Compound, Space group, System, Method, Remark, Result, experiment
rhombohedral IrRbTe2(11-20) slab, R-3m, 10.3 Å film, PBEsol, -, surface electron affinity 3.23 eV, -
triclinic Cr2F2Li3O8P2, P-1, -, r2SCAN+U, -, mean electron effective mass 5.40 electron masses, -
trigonal Cu2PtZn6, P-3m1, -, r2SCAN, -, resistivity times mean free path along worst axis 13.3 ×10⁻¹⁶ Ω m², -
cubic HPd3Tl, Pm-3m, -, r2SCAN, -, field gradient Vzz (Pd) -4.52 ×10²¹ V/m²; field gradient's asymmetry (Pd) 0.00; quadrupole coupling size (Pd) 72.1 MHz; highest NQR line (Pd) 21.6 MHz; field gradient Vzz (Tl) 0.00 ×10²¹ V/m²; field gradient Vzz (H) 0.00 ×10²¹ V/m², -
Ti2InGa, P4/mmm, "W substituting for Ti, 1 in 16", PET-OMat-S (machine-learned potential), -, substitution energy 1.43 eV, -
beta-Al9Mn3Si, -, -, r2SCAN, without LO-TO splitting, highest zone-center phonon frequency 416 cm⁻¹, -
tetragonal dicalcium ruthenate, I4/mmm, -, r2SCAN, -, Curie Weiss temperature 280 K, -
monoclinic MnP2S6, C2, -, r2SCAN+rVV10, -, electron mass within layers 2.4 m_e; electron density of states mass 10 m_e; effective density of conduction states at 300 K 8.3e+20 per cm³; distance to the next conduction band of its spin 0.14 eV; hole mass 1.7 m_e; hole mass within layers 1.2 m_e, -
monoclinic S4SiSr2, P21/m, negative charge carriers (e⁻), HSE06 + SOC, -, highest power factor over relaxation time (300 K) 4.4 ×10¹⁰ W/(m K² s); highest power factor over relaxation time (600 K) 13 ×10¹⁰ W/(m K² s); highest power factor over relaxation time (900 K) 27 ×10¹⁰ W/(m K² s), -
monoclinic yttrium orthotantalate, P21, -, PBEsol, -, lowest optical phonon at the zone centre (negative if imaginary) 123.8 cm⁻¹; mean electronic relative permittivity 5.315; long-wavelength refractive index (mean over directions) 2.305, -
cubic Be13Yb, Fm-3c, -, r2SCAN, -, elastic constant (C11) 308 GPa; elastic constant (C12) 5.7 GPa; elastic constant (C44) 116 GPa, -
monoclinic Br6Co2KRb, C2/c, -, r2SCAN+U+rVV10, -, quadrupole coupling size (K) 0.919 MHz; highest NQR line (K) 0.461 MHz; field gradient Vzz (Co) 0.43 ×10²¹ V/m²; field gradient's asymmetry (Co) 0.30; quadrupole coupling size (Co) 4.38 MHz; highest NQR line (Co) 0.931 MHz, -
monoclinic NiPdY4, C2/c, -, r2SCAN, -, calculated band gap 0.00 eV, -
P(010) [Cmce] on MoSe2(0001) [P63/mmc], -, -, r2SCAN+rVV10 with HSE06 band edges, -, valence offset (film less substrate) 0.87 eV; conduction offset (film less substrate) -0.14 eV, -
Ti4CuRh, P4/mmm, -, SevenNet-0 (machine-learned potential), -, elastic constant C44 30.25 GPa; Poisson's ratio (Hill average) 0.407; longitudinal speed of sound in a polycrystal 5.279 km/s; transverse speed of sound in a polycrystal 2.086 km/s; elastic Debye temperature 281.4 K, -
spinel FeCr2S4, Fd-3m, -, PBE+U, -, spin moment of Fe 3.41 μB; spin moment of Cr 2.99 μB, "ordered moment 4.2 μB (powder, for Fe, neutron diffraction), ordered moment 2.64 μB (for Cr, at 4 K, by neutron diffraction, on a powder)"
cubic GeV7, Pm-3, -, r2SCAN, -, field gradient Vzz (Ge) 0.00 ×10²¹ V/m², -
orthorhombic NiTiZr, Pnma, -, r2SCAN, -, calculated band gap 0.00 eV, -
trigonal AlAs3BGa, P3m1, -1.5% biaxial strain in the (0001) plane, SOGGA11, doubtful: the gap is so narrow that the bands may be crossed or inverted, calculated smallest direct gap 0.322 eV, -
trigonal InLaO6Te, P-31c, hole transport, HSE06 + SOC, "The holes are so heavy that they may hop rather than move in bands, which the calculation assumes", Seebeck coefficient at 300 K (doping 1e+18 per cm³) 781 μV/K; Seebeck coefficient at 300 K (doping 1e+19 per cm³) 583 μV/K; Seebeck coefficient at 300 K (doping 1e+20 per cm³) 385 μV/K; Seebeck coefficient at 300 K (doping 1e+21 per cm³) 188 μV/K, -
orthorhombic YZn3, Pnma, -, r2SCAN, -, density 6.56 g/cm³; energy above competing phases -5 meV/atom; states at Fermi level 0.42 per eV per atom, -
NbVN, P4/nmm, -, SevenNet-l3i5 (machine-learned potential), -, lowest optical phonon at the zone centre (negative if imaginary) 97.41 cm⁻¹, -
orthorhombic zinc germanium dinitride, -, "Zn antisite on the Ge site, in equilibrium with the phases into which the crystal would decompose", r2SCAN with HSE06 band edges, -, formation energy with Fermi level in mid gap 3.22 eV, -
monoclinic Al2CaO6Si, Cc, -, r2SCAN, -, volume 10.5 Å³ per atom, -
orthorhombic Ca5GaMg2, Pbam, -, r2SCAN, -, permittivity at 633 nm (ε1) -9.4; permittivity at 633 nm (ε2) 8.2, -
monoclinic Ca2Ir3O8, C2/m, -, r2SCAN, -, "sizes of spin moments (with spin-orbit coupling, Ir) 0.33 μB", -
orthorhombic AsEu2Na3Sb2Sr, Amm2, -, HSE06, -, calculated least direct gap 1.15 eV, -
orthorhombic La3Mn2N5, Immm, -, r2SCAN, -, field gradient Vzz (Mn) 12.9 ×10²¹ V/m²; field gradient's asymmetry (Mn) 0.11; quadrupole coupling size (Mn) 103 MHz; highest NQR line (Mn) 30.9 MHz, -
trigonal CdMgSSe, P3m1, -, HSE06, -, calculated least direct gap 2.39 eV; calculated band gap with spin-orbit coupling 2.26 eV; density 3.98 g/cm³; energy above competing phases 49 meV/atom, -
V4Fe, C2/m, -, r2SCAN, -, resistivity times mean free path along worst axis 9.87 ×10⁻¹⁶ Ω m²; spin polarisation of current 34 %, -
orthorhombic CdCu2GeS2Te2, Fmm2, -, HSE06 + SOC, -, undoped Seebeck coefficient with scattering by density of states (600 K) -544 μV/K; undoped Seebeck coefficient with scattering by density of states (900 K) -395 μV/K, -
monoclinic Br4CoCsNa, P21/m, -, r2SCAN+U+rVV10, -, Curie Weiss temperature -6.1 K, -